Calculated properties

1. Ga2TeSe in P3m1, sheet, 1 layer: PBE+D3(BJ) cleavage energy 0.31 J m-2
2. Tl4CuInTe4 in I222: HSE06 computed smallest valence-to-conduction band separation at the same k-point 1.23 eV
3. V6C2N in P-31m: r2SCAN magnetic moment 0.00 μB per atom
4. SrLi4CTe in R3m, at 3 GPa: PBE relative change in volume ΔV/V0 -7.734 %
5. MgGeN2 in R3m: PET-OMAD-S (machine-learned potential) elastic stiffness constant C44 51.34 GPa
6. Bi2Sn2Se5 in C2/m: r2SCAN+rVV10 ρ 6.52 g/cm³, E_coh 3.25 eV/atom [experiment: Bi2Sn2Se5 (orthorhombic): density = 6.7046 g/cm³ (calculated from X-ray cell)]
7. Si2ON2 in Pbca: PBE elastic shear modulus 102 GPa, Young's modulus E 255 GPa [experiment: Si2ON2 (Cmc21): shear modulus = 90.6 GPa (polycrystal, 100% dense, ultrasonic pulse-echo overlap and resonance), Young's modulus = 222 GPa (ceramic, hot pressed with 5 wt% MgO, 99% dense)]
8. Al2InN3 in P-3m1: GW (G₀W₀@PBE) computed lowest direct bandgap 4.102 eV
9. Lu2TeO6 in P42/mnm: HSE06 εs 12.4
10. YNi2B2C in I4/mmm, -3% biaxial strain in the (001) plane: MACE-MPA-0 (machine-learned potential) volume per atom 10.5 Å³ per atom
11. Cs2LiCr(CN)6 in Fm-3m: r2SCAN ρ 2.56 g/cm³, signed distance to the hull of all other phases (positive above) 159 meV per atom, E_coh 5.30 eV/atom
12. AgPb4O4Cl in P4/n: r2SCAN+rVV10 ρ 8.27 g/cm³, signed distance to the hull of all other phases (positive above) 11 meV per atom, E_coh 3.99 eV/atom
13. LaH3 in Fm-3m: r2SCAN volume per atom 10.8 Å³ per atom
14. HgB3O5 in P-1: r2SCAN+rVV10 ρ 5.03 g/cm³, E_coh 5.94 eV/atom
15. Li2SiN2 in I4/mmm, on the lattice of Li2CN2: optB86b-vdW harmonic mean of the directional hole effective masses 1.394 m_0
16. Sc2Hf4O11 in P1: PBE computed band gap 4.30 eV
17. antifluorite K2Se: LDA volume per atom 34.3 Å³ per atom [experiment: volume = 37.69 Å³/atom (diffraction)]
18. PdAsS in P213: PET-OMAD-S (machine-learned potential) shear modulus (VRH average) 41.79 GPa, aggregate Young's modulus Y (VRH) 111.2 GPa, elastic stiffness constant C11 175.7 GPa, elastic stiffness constant C12 76.88 GPa, elastic stiffness constant C44 37.35 GPa, Voigt-Reuss-Hill Poisson ratio ν_VRH 0.331
19. Na2GaAlSi2O8 in P21: r2SCAN εs 8.1
20. BaCu8As4 in I4/m: r2SCAN total solar absorptance of a smooth, flat surface 53 %, LSPR quality factor −ε′/ε″ (λ = 555 nm) 0.00, reflectivity R(λ = 555 nm) 44 %, daylight transmittance at a film thickness of 10 nm 29 %, absolute reflectance anisotropy between polarizations at 555 nm 11 points, plasma frequency anisotropy ωp,mid/ωp,max along the principal axes 0.55
21. γ-CuBr in F-43m, at 1.5 GPa: PBEsol (remark: without LO-TO splitting) highest-frequency Γ mode without LO–TO splitting 157 cm⁻¹ [experiment: CuBr (F-43m) at ambient pressure: highest zone-centre phonon = 138 cm⁻¹ (single crystal, 80 K, Raman)]
22. VGa3 in I4/mmm: PBEsol with the coupling to phonons electronic heat capacity coefficient γel 2.82 mJ/(mol K²)
23. LiPbBr3 in Cmcm: r2SCAN ρ 5.65 g/cm³, signed distance to the hull of all other phases (positive above) 8 meV per atom, E_coh 3.01 eV/atom
24. Mg(OH)2·H2O in Pc: r2SCAN+rVV10 volume per atom 7.5 Å³ per atom
25. Cs2TiS3 in Cmcm: GW (G₀W₀@r2SCAN) computed band gap 2.68 eV
26. CuZnGaSe3 in Cm: r2SCANh E_form -0.71 eV/atom
27. Sr3W2O9 in R-3c: r2SCAN+rVV10 ρ 7.01 g/cm³, signed distance to the hull of all other phases (positive above) 63 meV per atom, E_coh 6.37 eV/atom
28. LaN in P4/nmm: vdW-DF-cx magnetic moment 0.00 μB per atom
29. MgHgIn2 in I4/mmm: r2SCAN magnetic moment 0.00 μB per atom
30. K2Al2As2O7 in R-3m: r2SCAN E_form -2.31 eV/atom
31. rutile-type ZrO2, +1% biaxial strain in the (001) plane: HSE06@PBE computed band gap 5.57 eV [experiment: unstrained ZrO2 (phase not stated): band gap = 5.6 eV (nominal reported gap)]
32. RuCuAl4 (100) surface in P21/m, 4.1 Å film: PBE density of states within about 0.2 eV of the Fermi energy 0.746 states/eV per atom